Calculated properties

Calculations on Li₂CeAmMo₄O₁₆ in #81 with r²SCAN+U yield a calculated energy gap of 0.00 eV.
With r²SCAN+SOC, we obtain for Sr₂Pd₃P₃ in #71 (remark: The undoped crystal's own electrons and holes change the coefficient by 10 μV/K or more up to 10²¹ per cm³ at 300 K, up to 10²¹ at 600 K and up to 10²¹ at 900 K, and the second set's often at heavier doping and lower temperature too. Those values, of which some even have their sign reversed, hang on the overlap, and on giving electrons and holes the same relaxation time. r2SCAN can close a real gap) an intrinsic σ/τ at 300 K of 180 ×10¹⁸ per Ω m s, an intrinsic σ/τ at 600 K of 180 ×10¹⁸ per Ω m s and an intrinsic σ/τ at 900 K of 180 ×10¹⁸ per Ω m s.
With r2SCAN meta-GGA, we obtain for La2Pd4AlSn in P-3m1 a reflectivity at 450 nm of 37 %, a reflectivity at 550 nm of 34 %, a reflectivity at 633 nm of 45 % and a reflectivity at 650 nm of 49 %.
Calculations on Sr₃Cu₄Si₄ in #71 with r2SCAN meta-GGA yield a Sr 4d contribution to N(E_F) in states per eV per Sr atom of 0.43, a Cu 3d contribution to N(E_F) in states per eV per Cu atom of 0.14 and a Si 3p contribution to N(E_F) in states per eV per Si atom of 0.58.
Calculations on Al₂MoO₅ in #12 with r2SCAN meta-GGA yield a ρ_calc of 4.38 g/cm3, a signed distance to the hull of all other phases (positive above) of 66 meV per atom and an atomisation energy per atom of 6.17 eV atom⁻¹.
With HSE06 hybrid DFT, we obtain for SrCa₇Mn₇CrO₂₁ in #1 a largest unsigned sphere-projected magnetic moment among manganese sites of 3.36 Bohr magnetons and a largest unsigned sphere-projected magnetic moment among chromium sites of 1.54 Bohr magnetons.
With DFT (PBEsol), we obtain for Ta2Hf2MoP5 in P-6m2 (remark: without LO-TO splitting) a top zone-centre optical mode of 409 cm⁻¹.
Calculations on ScAlP in #63 with a learned potential, on a structure that the potential relaxed and DFT didn't yield an equilibrium volume V_0 from ML force field relaxation only (no DFT relaxation) of 16.34 Å³ per atom, an energy of formation ΔE_f from a machine-learned interatomic potential at the geometry optimized with that potential rather than DFT of -0.860 eV atom⁻¹ and a MLIP energy above competing phases (MLIP-relaxed structure, no DFT relaxation) of 238 meV per atom.
Calculations on NiGe₃S₄ in #47 (on the lattice of SnGe3S4) with PBEsol+DMFT yield a largest persistent d-electron local moment in the paramagnet of 0.900 Bohr magnetons and a maximum instantaneous local moment of a d shell of 1.205 Bohr magnetons.
Calculations on amorphous silicon aluminum oxide (Al/(Si+Al) = 0.34) with r²SCAN+rVV10 (remark: a learned potential made the glass) yield a Cahill-Pohl minimum thermal conductivity at 300 K of 1.1 W/m·K, a high-T Cahill-Watson-Pohl minimum thermal conductivity of 1.3 W/m·K, a longitudinal speed of sound of 6.36 km/s and a transverse speed of sound of 3.69 km/s.
Calculations on BaLi₂Se₂ in #139 with WC yield a directional harmonic mean hole mass ⟨1/m_h*⟩⁻¹ of 0.523 m₀.
With r²SCAN+D3(BJ)-ATM, we obtain for BaCu2SiSe2Te2 in C2 an E_form of -0.71 eV atom⁻¹.
Calculations on PoSe₂ in #12 with r²SCAN+D3(BJ) (remark: doubtful) yield a directional harmonic mean hole mass ⟨1/m_h*⟩⁻¹ of 0.184 m₀.
With r²SCAN+rVV10, we obtain for alpha-mercury(I) molybdate a per-axis rms displacement of Hg atoms from equilibrium at 298 K of 0.125 Å, a per-axis rms displacement of Mo atoms from equilibrium at 298 K of 0.093 Å and a per-axis rms displacement of O atoms from equilibrium at 298 K of 0.120 Å.
With r²SCAN+rVV10 with HSE06 band edges, we obtain for an In vacancy (V_{In}) in In₇GaP₈ in #216 (site 4a at 0 0 0) (remark: further charges may be stable) a ZPL (h⁺ capture at q = -3) of 0.81 eV.
Calculations on NaAuH₂S₂ in #6 with DFT-LDA yield a calculated direct gap E_g,dir of 1.049 eV.
Calculations on GdCoSi₂ in #63 with r2SCAN meta-GGA yield a C11 of 197 GPa, a C12 of 85.3 GPa, a C13 of 66.1 GPa, a C22 of 225 GPa, a C23 of 105 GPa and a C33 of 231 GPa.
With r2SCAN meta-GGA, we obtain for SrMn3Al9 in C2/m an E_form of -0.24 eV atom⁻¹.
With r²SCAN+rVV10, we obtain for Cs₂Cd₂AsP in #99 an energy above the hull (EAH) of 2 meV per atom, an atomisation energy per atom of 2.33 eV atom⁻¹ and a ρ_calc of 5.52 g/cm3.
With r²SCAN+rVV10, we obtain for zinc-blende indium(III) antimonide in #216 a C11 of 65.4 GPa, a C12 of 35.9 GPa and a C44 of 29.7 GPa. In experiments on it, the C11 is 67.2 GPa (ZnS type, single crystal, adiabatic), the C12 is 37.88 GPa (single crystal, 0 K, ultrasonic pulses) and the C44 is 30.2 GPa (single crystal, 300 K).
Calculations on wurtzite MgSe in P63mc with DFT (PBEsol) yield a mean atomic volume of 26.1 Å³ per atom.
With r2SCAN meta-GGA, we obtain for Pb₅S₂Se₂Te in #8 a calculated max. energy gap near E_F of 0.733 eV and a calculated highest occupied to lowest unoccupied eigenvalue gap of 0.733 eV.
With HSE06+SOC, we obtain for p-type transport in SrGeV₂O₈ in #15 a Seebeck coefficient at 300 K and a carrier concentration of 1e+18 cm⁻³ of 706 μV K⁻¹, a Seebeck coefficient at 300 K and a carrier concentration of 1e+19 cm⁻³ of 508 μV K⁻¹, a Seebeck coefficient at 300 K and a carrier concentration of 1e+20 cm⁻³ of 310 μV K⁻¹ and a Seebeck coefficient at 300 K and a carrier concentration of 1e+21 cm⁻³ of 119 μV K⁻¹.
Calculations on iron(II) hydroxychloride in #14 with r²SCAN+U yield an electron effective mass m_e* at 2° from c of 0.43 m₀, an electron effective mass along b of 0.44 m₀ and an effective mass of electrons at an angle of 2° to the normal of the (100) plane of 0.46 m₀.
With DD-RSH-CAM, we obtain for an interstitial H atom (Hᵢ) in TmAgSe₂ in #19 (remark: 4f levels left out) a (1-/1+) charge transition level above the VBM of 1.40 eV and a (1-/1+) charge transition level below the CBM of 0.89 eV.
Calculations on Sr4Mn3O10 in Cmce (at 600 K) with r²SCAN+U yield a lattice contribution to the thermal conductivity along a within one grain of size 100 nm of 1.6 W/m·K, a lattice thermal conductivity along the b axis within a single 100 nm grain of 0.96 W/m·K and a c-axis lattice thermal conductivity of a single 100 nm grain of 1.4 W/m·K.
Calculations on Ni₇Cu in #225 (on the lattice of Pd7Cu) with DFT (PBEsol) yield a calculated energy gap of 0.00 eV.
Calculations on V12AlSb3 in Pmmm with r2SCAN meta-GGA yield an antimony 5p occupation number per atom of 3.7 and a Sb 5p-band center vs. E_F (occupied states) of -4.39 eV.
With PET-OMat-S (machine-learned potential), we obtain for PdNi₂Al in #123 (-1% uniaxial strain along [001]) a frequency of the lowest Γ-point optical mode (negative values denote imaginary frequencies) of 145.9 cm⁻¹.
Calculations on SrPdScSe3 in Cmcm with r2SCAN meta-GGA yield a Bader volume averaged over Sr sites of 19.0 Å3, a Bader volume averaged over Pd sites of 19.5 Å3, a Bader volume averaged over Sc sites of 11.0 Å3 and a Bader volume averaged over Se sites of 29.7 Å3.
With r²SCAN+rVV10 with HSE06 band edges, we obtain for sillenite Bi₁₂SiO₂₀ (100) with a delafossite PtCoO₂ (0001) overlayer (remark: this method failed a lab check: a barrier's change between two metals on one substrate) a Schottky barrier Φ_p of 1.68 eV.
Calculations on Ti3CuC in Cmcm with r2SCAN meta-GGA yield an ω_p of 2.65 eV, a root-mean-square Fermi velocity of 2.55 ×10⁵ m/s, a product of resistivity and mean free path of 18.4 ×10⁻¹⁶ Ω m², a ħω_p,min of 2.14 eV, a Drude plasma energy (maximum over directions) of 3.15 eV and a product of resistivity and electron mean free path along the most favourable axis of 13.9 ×10⁻¹⁶ Ω m².